Calculated properties

According to r2SCAN meta-GGA, CaMg$_{3}$Au in P2$_{1}$/m has a maximum ρλ over the transport axes of 18.8 ×10⁻¹⁶ Ω m².
According to HSE06 hybrid DFT, Sr$_{2}$AlVO$_{5}$ in Ima2 has an electronic contribution to the dielectric constant of 3.63, a real part of the refractive index of 1.91, a double refraction of 0.127, a sub-bandgap reflectance of 0.097 and an electronic part of the polarisability (α$_{el}$) of 13.1 Å³ per formula unit.
At the evGW0@r2SCAN level, I substituting for Cl ($\mathrm{I_{Cl}}$) in PbCO$_{2}$Cl in C2/m (sublattice concentration 1/8) shows a theoretical largest eigenvalue gap in the neighborhood of the Fermi level of 5.362 eV and a theoretical electronic gap between occupied and empty levels of 5.362 eV.
At the r2SCAN meta-GGA level, Ir2WAl in P4/mmm shows an elastic stiffness C11 of 606 GPa, an elastic stiffness C12 of 130 GPa, an elastic stiffness C13 of 198 GPa, an elastic stiffness C33 of 467 GPa, an elastic stiffness C44 of 208 GPa and an elastic stiffness C66 of 143 GPa.
According to r2SCAN+rVV10, SbNS in P21/c (remark: has imaginary modes) has a minimum phonon frequency (negative if imaginary) of -19 cm⁻¹ and a maximum phonon frequency of 2397 cm⁻¹.
According to r2SCAN with HSE06 band edges, N substituting for O ($\mathrm{N_{O}}$) in GeNb$_{2}$O$_{6}$ in Cc (4a site (0.06, 0.08, 0.29), most favorable growth conditions for the defect) has a formation energy (charge +1, Fermi level at VBM) of 1.78 eV, a formation energy (charge 0, Fermi level at VBM) of 2.41 eV and a formation energy (charge -1, Fermi level at VBM) of 3.33 eV.
At the r2SCAN+rVV10 level, Cs$_{3}$TlCa$_{2}$Br$_{9}$ in P$\bar{3}$m1 shows a Cs 5p electron count per atom (filled states) of 6.0, an occupied Cs 5p band center relative to the valence band maximum of -7.85 eV, a Tl 6s electron count per atom (filled states) of 1.5, an occupied Tl 6s band center relative to the valence band maximum of -4.77 eV, a Tl 6p electron count per atom (filled states) of 1.2 and a Br 4p electron count per atom (filled states) of 5.7.
According to r2SCAN meta-GGA, CePtSn in P$\bar{6}$2m (remark: metallic, and in good metals electrons carry most of the heat) has a bulk modulus divided by modulus of rigidity of 2.08, a longitudinal sound velocity of 3.94 km/s, a shear wave velocity of 2.13 km/s, an average sound velocity of 2.38 km/s, a Debye temperature of 249 K and a κ$_{min}$ of 0.56 W/(m·K).
According to HSE12+SOC, Ni$_{5}$InP in P4/mmm has a theoretical bandgap of 0.00 eV.
At the r2SCAN meta-GGA level, Ba$_{8}$PdPt$_{2}$Au in P2/m shows a K$_{0}$ of 22 GPa.
According to r2SCAN meta-GGA, RbNaMgBr$_{2}$Cl$_{2}$ in Pmc2$_{1}$ (temperature: 300) has a c-axis lattice thermal conductivity at 300 K from the Boltzmann transport equation with r2SCAN of 0.53 W/(m·K).
At the r2SCAN + SOC level, electron carriers in PbFCl-type PbIF shows a (PF/τ)_max (300 K) of 8.3 ×10¹⁰ W/(m K² s), a (PF/τ)_max (600 K) of 23 ×10¹⁰ W/(m K² s) and a (PF/τ)_max (900 K) of 36 ×10¹⁰ W/(m K² s).
According to r2SCAN meta-GGA, tetragonal zircon BiVO$_{4}$ (under uniaxial strain of +4.5% in the [001] direction) has an average volume per atom of 14.6 Å³ per atom. Measurements on unstrained BiVO4 (I41/amd) find a volume of 14.63 Å³/atom (diffraction).
According to HSE06 + SOC, electron carriers in MgNb$_{4}$O$_{10}$ in P1 has a Seebeck coefficient (1e+18 cm⁻³ doping, 300 K) of -604 μV/K, a Seebeck coefficient (1e+19 cm⁻³ doping, 300 K) of -406 μV/K, a Seebeck coefficient (1e+20 cm⁻³ doping, 300 K) of -214 μV/K and a Seebeck coefficient (1e+21 cm⁻³ doping, 300 K) of -57 μV/K.
At the r2SCAN+rVV10 level, 2H-WTe$_{2}$ (under uniaxial strain of +1.6% in the [0001] direction) (remark: without LO-TO splitting) shows an ω$_{max}$(Γ) of 246 cm⁻¹.
According to r2SCAN+rVV10, trigonal BeF$_{2}$ (10$\bar{1}$0) deposited on rhombohedral AlF$_{3}$ (11$\bar{2}$0), lattice match 2 has a shortest interatomic distance across the interface of 1.53 Å.